SevenNet-l3i5 (machine-learned potential) run on KNbO3 (P4mm), +2% uniaxial strain along [001] finished: V/N = 13.8 Å3/atom; vs experimental value: unstrained KNbO3 (P4mm): volume 12.98 Å³/atom (diffraction)
r2SCAN-L run on PtAgCu6 (P4/mmm) finished: V/N = 13.1 Å3/atom
PBEsol run on Al2InAs3 (Cmc21) finished: V/N = 24.5 Å3/atom
HSE06 run on NaAuF4 (sodium tetrafluoroaurate) (I4/mcm) finished: V/N = 14.4 Å3/atom; vs experimental value: volume 13.90 Å³/atom (diffraction)